Compound & Symmetry & System & Method & Remark & Result & measured \\
\hline
TaFeNi2 & P4/mmm & - & DFT-r2SCAN & - & ω$_{p}$ 3.46 eV; RMS Fermi velocity 3.53 ×10⁵ m/s; bulk resistivity × electron mean free path 17.1 ×10⁻¹⁶ Ω m²; smallest principal plasma frequency 3.45 eV; ω$_{p}$,max 3.49 eV; ρλ along the most favorable axis 16.9 ×10⁻¹⁶ Ω m² & - \\
Bi$_{3}$Mn$_{2}$Sb$_{3}$O$_{14}$ & R$\bar{3}$m, #166 & - & r2SCAN+U & - & VB effective density of states at 300 K 1.5e+20 cm^-3; energy separation to the next valence band of the same spin 0.00 eV; energy spacing ΔE between the α- and β-spin valence-band tops 0.60 eV & - \\
CaCu$_{2}$Al$_{2}$ & I4/mmm, #139 & - & DFT-r2SCAN & - & NN Cu–Al separation 2.44 Å; NN Ca–Al separation 3.21 Å & - \\
K$_{3}$Ni$_{4}$Ta$_{3}$O$_{17}$ & P3m1, #156 & - & DFT-r2SCAN & - & bulk modulus B$_{0}$ 183 GPa & - \\
C$_{31}$H$_{41}$ClCuN$_{5}$O & P1, #1 & - & DFT-HSE06 & - & calculated energy gap 3.07 eV & - \\
CsNdO$_{2}$ & P6$_{3}$/mmc, #194 & (11$\bar{2}$0) facet, CsNdO$_{2}$-terminated, with CsNdO$_{2}$ beneath & DFT-r2SCAN & - & surface relaxation Δz of the outer Cs atoms (relative to the slab center, outward positive) 0.81 Å; surface relaxation Δz of the outer O atoms (relative to the slab center, outward positive) -0.18 Å; surface relaxation Δz of the outer Nd atoms (relative to the slab center, outward positive) -0.27 Å & - \\
MgFeCrO$_{4}$ & P4$_{1}$22, #91 & - & r2SCAN+U & without LO-TO splitting & highest-frequency Γ mode without LO–TO splitting 715 cm-1 & - \\
PbGe$_{8}$Si$_{3}$ & P3m1, #156 & - & PET-OMAD-S (machine-learned potential) & - & lowest Γ-point phonon frequency excluding acoustic modes (imaginary reported as negative) 28.24 cm-1 & - \\
I-42d AgGaSe2(101) on Ibam SiSe2(010) & - & - & r2SCAN+rVV10 & - & interfacial work of separation 0.33 J m-2; shortest nearest-neighbour distance across the interface 2.78 Å; potential step due to the interface dipole 0.60 eV & - \\
MgZn3O4 & Pmn21 & - & r2SCAN+rVV10 & - & elastic shear modulus 42 GPa; Young's modulus of elasticity 116 GPa & - \\
Li$_{6}$OsN$_{4}$ & P4$_{2}$/nmc, #137 & u: 4.2, double counting: following, bands: pbesol, kelvin: 600 & PBEsol+DMFT at 600 K with U = 4.2 eV & - & smaller of the magnetic-ion shares of the valence and conduction band edge states in DMFT, taken as 0 when no gap exists or a wide band sets it 0.00 % & - \\
K$_{5}$La$_{4}$Si$_{4}$O$_{16}$F & I$\bar{4}$, #82 & - & DFT-r2SCAN & - & relative change in cell parameter a (%) for a relative volume change of 1% 0.33; percentage change in lattice constant c for a volume change of 1% 0.34 & - \\
RuSiO$_{5}$ & P1, #1 & - & r2SCAN+rVV10 & - & largest site-resolved magnetic moment 1.08 Bohr magnetons; magnetization 0.07 T & - \\
Y$_{4}$NiAl & P2$_{1}$/m, #11 & - & DFT-r2SCAN & - & interband ε$_{2}$ at 0.5 eV 65; interband ε$_{2}$ at 0.75 eV 44; interband ε$_{2}$ at 1 eV 36; interband ε$_{2}$ at 1.25 eV 28; interband ε$_{2}$ at 1.5 eV 21; interband ε$_{2}$ at 2 eV 17 & - \\
CsTlZn2Cl8 & R-3 & - & r2SCAN+rVV10 & - & average Bader volume of Cs 36.8 Å^3; average Bader volume of Tl 17.7 Å^3; average Bader volume of Zn 12.6 Å^3; average Bader volume of Cl 29.9 Å^3 & - \\
dizirconium silicide & I4/mcm, #140 & - & MACE-MPA-0 (machine-learned potential) & - & average volume per atom 19.3 Å3/atom & volume 19.39 Å³/atom (diffraction) \\
TiCl2 & Fmm2 & sheet, 2 layers & rev-vdW-DF2 & - & cleaving energy 0.28 J m-2 & - \\
MgHg3SeTe3 & R3m & - & DFT-r2SCAN & - & E$_{form}$ -0.46 eV per atom & - \\
Sr$_{3}$CaAu & Pm$\bar{3}$m, #221 & - & vdW-DF-cx & - & E$_{form}$ -0.22 eV per atom & - \\
RaCuO$_{2}$ & Cmcm, #63 & - & DFT-r2SCAN & - & energy separation to the next valence band of the same spin 0.19 eV & - \\
Tl$_{2}$CdSiS$_{4}$ & I$\bar{4}$2m, #121 & - & r2SCAN+rVV10 & - & electric field gradient (EFG) V$_{zz}$ at sulfur nuclei 8.49 ×10²¹ V/m²; asymmetry parameter of the electric field gradient at S 0.57; S NQCC (absolute value) 14.3 MHz; highest zero-field quadrupole resonance frequency of the S nuclei 7.50 MHz & - \\
UCuGa & P6$_{3}$/mmc, #194 & (10$\bar{1}$0) facet, 7.9 Å thin film & DFT-r2SCAN & doubtful: it includes the strain energy of another functional's geometry & surface energy γ 1.58 J m-2 & - \\
ferrous orthotitanate & C2/c, #15 & - & r2SCAN+U & - & electron effective mass 2.40 m₀ & - \\
CaGd2Po4 & P2/m & - & r2SCAN+rVV10 & - & NN Gd–Po separation 3.12 Å; NN Ca–Po separation 3.17 Å & - \\
SrBi$_{4}$S$_{7}$ & Cm, #8 & - & DFT-HSE06 & - & calculated energy gap 1.62 eV & - \\
ceria (CeO2) & Fm-3m & - & DFT-r2SCAN & - & elastic shear modulus 78 GPa; Young's modulus of elasticity 206 GPa & shear modulus 82.7 GPa (cubic fluorite, ceramic, ultrasonic shear sound speed and XRD density), Young's modulus 249 GPa (fluorite, polycrystal, 298 K) \\
Ba$_{7}$Pd$_{2}$In$_{2}$ & Cmmm, #65 & - & DFT-r2SCAN & - & density of electronic states at ε$_{F}$ 0.90 per eV per atom & - \\
LuAuSi & P-6m2 & +0.75% uniaxial strain along [0001] & DFT-PBEsol & - & average volume per atom 18.7 Å3/atom & unstrained LuAuSi (P-6m2): volume 18.79 Å³/atom (diffraction) \\
C$_{6}$H$_{12}$N$_{2}$O$_{4}$Pd & P$\bar{1}$, #2 & - & DFT-HSE06 & - & calculated energy gap 4.86 eV & - \\
LiK$_{2}$BiCl$_{6}$ & R3, #146 & constrained to the LiAg$_{2}$BiCl$_{6}$ lattice & CAM-B3LYP & - & calculated lowest direct bandgap 7.881 eV & - \\
Co$_{2}$Pd$_{3}$ & R$\bar{3}$m, #166 & - & DFT-r2SCAN & - & calculated energy gap 0.00 eV & - \\
CaCoF$_{5}$ & C2/m, #12 & under biaxial strain of -1% in the (001) plane & DFT-PBEsol & - & average volume per atom 14.2 Å3/atom & - \\